Crystal & Space group & System & Functional & Theoretical energy band gap [eV] & lab value \\
\hline
α-AlH$_3$ & - & (0001) in-plane biaxial strain of +1.5%, no out-of-plane cell relaxation & DFT-PBEsol & 2.20 & unstrained AlH3 (R-3c): optical gap = 3.72 eV (powder, UV-vis diffuse reflectance absorption edge) \\
LiLaMgAu & F-43m & - & DFT-r2SCAN & 0.00 & - \\
Na3LiO2 & Pn-3m & - & DFT (LDA) & 2.63 & - \\
SbPS$_4$ & I$\bar{4}$ & - & DFT-PBEsol & 0.37 & - \\
ZrPtGe & F$\bar{4}$3m & - & HSE06@PBE & 1.43 & - \\
RbVF$_3$ & Fd$\bar{3}$m & - & r²SCAN+U & 0.13 & - \\
AlVO$_4$ & I4$_1$/a & - & DFT-HSE06 & 4.33 & - \\
orthorhombic CaSnO$_3$ & - & - & DD-RSH-CAM with spin-orbit coupling & 5.49 & band gap = 4.4 eV (orthorhombic perovskite) \\
rock salt NaCl & Fm$\bar{3}$m & ε_[110] = +0.8%, uniaxial & GW (G0W0@PBE) & 8.03 & unstrained NaCl (rocksalt, Fm-3m): band gap = 8.4 eV (80 K, direct, Γ15(3/2)-Γ1 interband threshold, optical absorption) \\
NbReO$_6$ & P4mm & - & DFT-HSE06 & 1.51 & - \\
ZnGa$_2$Se$_4$ & I$\bar{4}$ & at the lattice parameters of ZnGa$_2$S$_4$ & HSE06@PBE & 2.67 & unstrained ZnGa2Se4 (defect chalcopyrite, I-4): band gap = 2.2 eV (298 K, approximate) \\
Ba2AlTaO6 & Fm-3m & - & HSE06@PBE & 5.37 & - \\
CsPbI$_3$ & P6$_3$/mmc & - & DFT-HSE06 & 2.38 & - \\
K$_2$NbO$_3$(OH) & P1 & - & DFT-HSE06 & 3.79 & - \\
ordered Mg$_{0.5}$Zn$_{0.5}$O & R3m & under uniaxial strain of +2.25% in the [11$\bar{2}$0] direction, other dimensions fixed & PBE+D3(BJ)+U & 2.27 & Mg0.5Zn0.5O (alloy): band gap = 4.5 eV (film, metastable solid solution) \\
rock salt BaS & - & (111) in-plane biaxial strain of +1.5%, no out-of-plane cell relaxation & DFT-PBE & 2.37 & unstrained BaS (NaCl type, Fm-3m): band gap = 3.81 eV (single crystal, 2 K, indirect, X conduction band to Γ valence band) \\
Gd$_2$LuGaO$_6$ & Cmc2$_1$ & - & DFT-r2SCAN & 3.99 & - \\
MoSeS & P6$_3$mc & - & HSE06+D3 & 1.10 & MoSeS (P3m1): optical gap = 1.78 eV (film, 1 layer, 0 K, photoluminescence of the neutral exciton) \\
MgCd & Pmma & (110) surface, 6.9 Å film & DFT-PBE & 0.00 & - \\
MgZn$_2$BeTe$_4$ & I$\bar{4}$ & - & DD-r²SCANH with spin-orbit coupling & 2.92 & - \\
NaCa$_2$P & P6$_3$/mmc & - & r²SCAN+rVV10 & 0.14 & - \\
TiWO$_5$ & I4mm & - & DFT-PBEsol & 0.62 & - \\
Zr$_4$H$_5$ & P$\bar{4}$2m & - & DFT-r2SCAN & 0.00 & - \\
Lu$_2$O$_2$S & P$\bar{3}$m1 & - & HSE06@PBE & 4.10 & optical gap = 4.48 eV (at an unstated temperature, by diffuse reflectance, on a powder) \\